At the HSE level, K2Cu2Cl5 (Ima2) shows a highest Cu on-site moment magnitude within atom-centered spheres of 0.44 μB.
In the lab, Na2NiAlF7 (phase not stated) shows an ordered moment of 1.1 μB (for Ni, 4.2 K, neutron diffraction). According to HSE, Na2NiAlF7 (Imma) has a highest Ni on-site moment magnitude within atom-centered spheres of 1.76 μB.
According to HSE, V4LaCa3O12 (Pm) has a highest V on-site moment magnitude within atom-centered spheres of 0.97 μB.
According to HSE, Zn2NaCs3F9 (P-3m1) has a highest Zn on-site moment magnitude within atom-centered spheres of 0.12 μB and a highest F on-site moment magnitude within atom-centered spheres of 0.11 μB.
At the HSE level, Mg2MnO3 (P-3m1) shows a highest Mn on-site moment magnitude within atom-centered spheres of 4.24 μB.
At the HSE level, Cu2YbCa2O4Cl2 (I4/mmm) shows a highest Yb on-site moment magnitude within atom-centered spheres of 0.92 μB and a highest Cu on-site moment magnitude within atom-centered spheres of 0.46 μB.
At the HSE level, K2VCl4F (P4/mmm) shows a highest V on-site moment magnitude within atom-centered spheres of 1.54 μB.
According to HSE, Fr3WH7 (Fmm2) has a highest W on-site moment magnitude within atom-centered spheres of 0.59 μB.
At the HSE level, Ti2O3 (Cc) shows a highest Ti on-site moment magnitude within atom-centered spheres of 0.67 μB.
According to HSE, PdK2RbF6 (P21/c) has a highest Pd on-site moment magnitude within atom-centered spheres of 0.61 μB and a highest F on-site moment magnitude within atom-centered spheres of 0.12 μB.
At the HSE level, RbNaN4 (I41/amd) shows a highest N on-site moment magnitude within atom-centered spheres of 0.16 μB.
At the HSE level, WCs3H7 (Fmm2) shows a highest W on-site moment magnitude within atom-centered spheres of 0.58 μB.
At the HSE level, PdFeSbO6 (P-31c) shows a highest Fe on-site moment magnitude within atom-centered spheres of 4.11 μB.
According to HSE, Co2CuSrF8 (Cmmm) has a highest Co on-site moment magnitude within atom-centered spheres of 2.65 μB and a highest Cu on-site moment magnitude within atom-centered spheres of 0.83 μB.
According to HSE, IrNi2MgO6 (R3) has a highest Ni on-site moment magnitude within atom-centered spheres of 1.63 μB, a highest Ir on-site moment magnitude within atom-centered spheres of 1.14 μB and a highest O on-site moment magnitude within atom-centered spheres of 0.17 μB.
At the HSE level, Fe5Sr5O14 (Pmmm) shows a highest Fe on-site moment magnitude within atom-centered spheres of 3.68 μB and a highest O on-site moment magnitude within atom-centered spheres of 0.13 μB.
According to HSE, LaMo3B4O12 (R32) has a highest Mo on-site moment magnitude within atom-centered spheres of 1.74 μB.
At the HSE level, VGa2NiO6 (C2/c) shows a highest Ni on-site moment magnitude within atom-centered spheres of 1.71 μB and a highest V on-site moment magnitude within atom-centered spheres of 0.80 μB.
At the HSE level, CuPbTl2F6 (P-1) shows a highest Cu on-site moment magnitude within atom-centered spheres of 0.82 μB.
According to HSE, VScCsF6 (Imma) has a highest V on-site moment magnitude within atom-centered spheres of 2.26 μB.
At the HSE level, AuCoF5 (C2/c) shows a highest Co on-site moment magnitude within atom-centered spheres of 2.61 μB.
At the HSE level, Ni5Li2O10 (C2/m) shows a highest Ni on-site moment magnitude within atom-centered spheres of 0.87 μB and a highest O on-site moment magnitude within atom-centered spheres of 0.10 μB.
At the HSE level, Rb3Li2F6 (Fmmm) shows a highest F on-site moment magnitude within atom-centered spheres of 0.24 μB.
At the HSE level, NbSrBa2O6 (P21/c) shows a highest O on-site moment magnitude within atom-centered spheres of 0.26 μB.
At the HSE level, Cr2FeKO8 (C2/m) shows a highest Fe on-site moment magnitude within atom-centered spheres of 4.03 μB.
As measured, PbMn7O12 (R-3) has an ordered moment of 3.64 μB (for Mn, the largest of three sites' main Fourier components, at 1.5 K, by neutron diffraction, on a powder). According to HSE, PbMn7O12 (Im-3) has a highest Mn on-site moment magnitude within atom-centered spheres of 3.43 μB.
According to HSE, NiRbAsF6 (P3) has a highest Ni on-site moment magnitude within atom-centered spheres of 1.73 μB.
According to HSE, IrNiO4 (I41md) has a highest Ni on-site moment magnitude within atom-centered spheres of 1.31 μB, a highest Ir on-site moment magnitude within atom-centered spheres of 0.17 μB and a highest O on-site moment magnitude within atom-centered spheres of 0.14 μB.
According to HSE, WMn2Ba3O9 (P-3m1) has a highest Mn on-site moment magnitude within atom-centered spheres of 3.57 μB.
At the HSE level, BaNb3Te3 (P21/m) shows a highest Nb on-site moment magnitude within atom-centered spheres of 0.39 μB.
According to HSE, MoCuCs2S4 (Fddd) has a highest Mo on-site moment magnitude within atom-centered spheres of 0.58 μB.
According to HSE, Sr2Ag(PO4)2 (C2/m) has a highest Ag on-site moment magnitude within atom-centered spheres of 0.52 μB.